First-principles data

According to r²SCAN+rVV10 with HSE06 band edges, P3121 BaZnO2(10-10) on R-3m NaLuS2(0001) has a VBM of BaZnO₂ relative to NaLuS₂ of -0.62 eV and a CBM of BaZnO₂ relative to NaLuS₂ of 0.11 eV. At the DFT (r2SCAN) level, Nb₂ZrSi₆ in C222, #21 shows an average volume per atom of 15.2 A^3/atom. At the rVV10 level, Sn₄S₆TeSe in Cm, #8 shows a formation energy per atom of -0.39 eV per atom. At the DFT (r2SCAN) level, AgCuRh₂Sc₄ in R3̄m, #166 shows a N_3d(EF) of Sc in states/(eV·Sc atom) of 0.64, a N_4d(EF) of Rh in states/(eV·Rh atom) of 0.36, a N_3d(EF) of Cu in states/(eV·Cu atom) of 0.12 and a N_4d(EF) of Ag in states/(eV·Ag atom) of 0.082. According to r²SCAN+D4, HfGa₄Se₆ in R3̄m, #166 has an average volume per atom of 25.1 A^3/atom. According to DFT (r2SCAN), crystalline Al₃V on ZrO₂, interfacial oxygen 4.5 nm⁻² (remark: a learned potential made the glass) has a work function Φ of the detached electrode of 4.308 eV and a work of separation with slabs frozen at the interface geometry of 2.968 J m-2. According to DFT (r2SCAN), Pd₆TaTe in P4/mmm, #123 has an average interband ε₂ between 800 and 2500 nm of 25. According to r²SCAN shifted to the HSE06 gap, Cs2RbHgF5 in Immm has a refractive index along the a axis at 589 nm of 1.57, a refractive index at 589 nm for light polarized along b of 1.55 and a refractive index n in the crystallographic c direction at λ = 589 nm of 1.56. At the hybrid DFT (HSE06) level, the Cl-vacancy pair (Cl(Te)–V(Te)) in zinc telluride (remark: the host may rearrange around Cl_Te–v_Te(+1)) shows a metastable transition level ε(+/2+) measured from the VBM of 0.09 eV and a metastable transition level ε(+/2+) measured down from the CBM of 2.15 eV. At the DFT (r2SCAN) level, AlTcC₂ in P6₃/mmc, #194 shows a magnetic moment of 0.00 μ_B/atom. At the TM level, PbAuPdZr in F4̄3m, #216 shows a mean density of states in a window of roughly ±0.2 eV centred on EF of 0.417 states/eV per atom and a mean Fermi speed of 6.501 10⁵ m/s. According to DFT (PBEsol), antiperovskite PbLa₃C has a direction-averaged CLTE (PBEsol, full QHA, T = 300 K) of 6.2 ppm/K and a PBEsol share of the thermal expansion from γ > 0 modes offset by γ < 0 modes at 300 K of 11 %. At the DFT (r2SCAN) level, Pd₈YSr₃ in R3m, #160 shows a width of the hyperbolic region of 0.00 eV and an average interband ε₂ between 800 and 2500 nm of 28. According to DFT (PBEsol), HfVCN in I4₁md, #109 has a compression modulus of 273 GPa. According to r²SCAN+rVV10 with HSE06 band edges, LiH(100)/IrP₃(100) has a VBM of LiH relative to IrP₃ of -0.977 eV and a CBM of LiH relative to IrP₃ of 2.29 eV. In experiments on KClO4 (Pnma), a = 8.82 Å (oP24, on the paper's own axes). According to DFT (r2SCAN), KClO4 in Pnma has a cell parameter a of 8.788 angstrom, a b of 5.636 angstrom and a unit cell dimension c of 7.238 angstrom. According to DFT (r2SCAN), SnYCa₂N in P4/mmm, #123 has an intensity reflection coefficient at 450 nm of 37 %, an intensity reflection coefficient at 550 nm of 37 %, an intensity reflection coefficient at 633 nm of 36 % and an intensity reflection coefficient at 650 nm of 36 %. According to PET-MAD-S 1.6 (machine-learned potential), ZnRu₂V in P4/mmm, #123 (uniaxial strain ∥ [110]: -1%) has an average volume per atom of 13.3 A^3/atom. At the r²SCAN+rVV10 level, a film of Hf₂Te(001) on Sr₃Ti₂O₇(001) (remark: this method failed a lab check: work of separation) shows an interfacial work of separation of 1.27 J m-2. In the lab, HgBr2 (Cmc21) shows a = 4.628, b = 6.802, c = 12.476 Å (on the paper's own axes). At the r²SCAN+D3(BJ) level, mercuric bromide in Cmc2₁, #36 (remark: doubtful) shows a cell parameter a of 4.496 angstrom and an average distance from each atom to its closest neighbor of 2.500 angstrom. According to PET-OMAD-S (machine-learned potential), YCuSe2 in P3m1 has a lowest zone-center optical phonon frequency (negative if imaginary) of 86.18 cm^-1. According to DFT (r2SCAN), Rb2LiRhH6 in P-3m1 has a hull distance of 0.0 meV per atom, a cohesion energy of 2.72 eV per atom and a density ρ of 3.15 g cm⁻³. According to rVV10, boron phosphide in P6̄m2, #187 (uniaxial strain ∥ [11̄00]: -3%) has a lowest zone-center optical phonon frequency (negative if imaginary) of 35.83 cm^-1. According to DFT (r2SCAN), LaBi2Cu3O3S3 in Pmmn has an average volume per atom of 16.4 A^3/atom. At the DFT (r2SCAN) level, a (100)-oriented Au₂La₅ surface in C2/c, #15 shows a workfunction of 2.50 eV. In experiments on CuAl2O4 (Fd-3m), the density is 4532 kg/m³ (293 K). According to r²SCAN+U, copper aluminate in P1, #1 has a hull distance of 57 meV per atom and a density ρ of 4.57 g cm⁻³. At the r²SCAN+rVV10 level, triniobium octachloride in P3̄m1, #164 shows a u_rms,∥c(Nb, 298 K) of 0.097 angstrom, a √⟨u_⊥c²⟩ of Nb at 298 K of 0.077 angstrom, a u_rms,∥c(Cl, 298 K) of 0.114 angstrom and a √⟨u_⊥c²⟩ of Cl at 298 K of 0.099 angstrom. At the MACE-MPA-0 (machine-learned potential) level, a neutral Rh-on-Al antisite defect (Rh(Al)) (site 1 of 3) in Al₅CuRh₆ in C2/m, #12 (vs. pure elements, 36 atoms/cell) shows a defect formation enthalpy ΔHf of 3.22 eV. According to r²SCAN+rVV10, C₂₂H₃₀NiS₄ in P1̄, #2 has an electric field gradient (EFG) Vzz at nickel nuclei of -16.5 ×10²¹ V/m², an EFG asymmetry (Ni) of 0.28, a magnitude of CQ(Ni) of 64.8 MHz and a max. NQR freq. (Ni) of 32.8 MHz. According to r²SCAN+rVV10 shifted to the HSE06 gap, C₂₀H₃₀F₆FeP in C2/m, #12 has a refractive index at 589 nm for light polarized along b of 1.61, a principal index of refraction at λ = 589 nm with vibration direction 8° from c of 1.61 and a refractive index at 589 nm nearly normal to the bc plane of 1.70. At the r²SCAN+U+rVV10 level, TiO₆N₂ in P1̄, #2 shows a density ρ of 2.44 g cm⁻³ and an energy relative to the most stable decomposition products of 149 meV per atom. At the r²SCAN+rVV10 level, NaMn(SCN)₃·3H₂O in P3̄, #147 shows a S RMS displacement per axis at 298 K of 0.160 angstrom.